Ir has an ionization energy of 8.97 eV.

As has an ionization energy of 9.79 eV.

The ionization energy of H is 13.60 eV.

In the gas phase, Ce has an ionization energy of 5.54 eV as a free atom.